First-principles data

| compound | symmetry | system | method | remark | result | measured |
|---|---|---|---|---|---|---|
| CrB-type TaB(150) | - | - | r2SCAN+rVV10 | - | surface energy per unit area 4.04 J/m² | - |
| Cs₂MgBr₄ | No. 139 | - | DFT (r2SCAN) | - | hole effective mass (harmonic mean over directions) 1.631 m0 | - |
| TbRhSn | No. 189 | neutral tin vacancy defect, Sn-rich chemical potentials | DFT (r2SCAN) | - | E_form 2.53 eV | - |
| Ag₃InGa₂Se₆ | No. 82 | n-type carriers | HSE06 + spin-orbit coupling | - | maximum power factor divided by relaxation time at 300 K 1.3 ×10¹⁰ W/(m K² s); maximum power factor divided by relaxation time at 600 K 3.6 ×10¹⁰ W/(m K² s); maximum power factor divided by relaxation time at 900 K 6.4 ×10¹⁰ W/(m K² s) | - |
| Zr₃Rh₂Ir | No. 65 | - | DFT (r2SCAN) | - | ρλ along the worst axis 9.35 ×10⁻¹⁶ Ω m² | - |
| Hf4Rh7Ge6 | Im-3m | - | DFT (r2SCAN) | - | abs(C_Q) for Ge 11.3 MHz; highest Ge NQR frequency 1.89 MHz | - |
| D019 WIr₃ | - | - | vdW-DF2 | - | density of electronic states g(E) within roughly 0.2 eV on either side of the Fermi level 0.560 states/eV per atom | - |
| SnGeSi₂C₂ | No. 119 | SL with (m, n) = (1, 1) | DFT (r2SCAN) | - | mass density 4.683 g/cm^3; average nearest-neighbor distance ⟨d_NN⟩ 2.103 Å; lattice parameter a 3.102 Å; unit-cell parameter c 20.01 Å; avg. distance from Ge to its 4 NNs 1.958 Å; avg. distance from Sn to its 4 NNs 3.102 Å | - |
| HfSiS(001)/CaS(100) | - | - | r2SCAN+rVV10 with HSE06 band edges | this method failed a lab check: a barrier's change between two metals on one substrate | electron barrier height 2.61 eV; hole barrier height 0.783 eV | - |
| Y₃ScO₆ | No. 206 | - | r2SCAN + spin-orbit coupling | - | spin-orbit-induced spin splitting in the valence band 0.00 meV; linear spin-splitting coefficient for holes 0.00 eV Å; magnitude of the conduction-band spin splitting 0.00 meV; conduction band spin splitting parameter α_c 0.00 eV Å | - |
| BaCu4As2 | R-3m | - | DFT (r2SCAN) | - | lattice parameter a 4.186 Å; unit-cell parameter c 24.73 Å; mass density 7.186 g/cm^3; average nearest-neighbor distance ⟨d_NN⟩ 2.565 Å | a = 4.234, c = 24.475 Å (diffraction) |
| RbMgAlF₆ | No. 74 | - | DFT (r2SCAN) | - | principal EFG component V_zz at the Rb site -0.54 ×10²¹ V/m²; Rb quadrupolar asymmetry parameter η_Q 0.96; abs(C_Q) for Rb 1.74 MHz; highest Rb NQR frequency 0.998 MHz; principal EFG component V_zz at the Mg site -1.10 ×10²¹ V/m²; Mg quadrupolar asymmetry parameter η_Q 0.28 | - |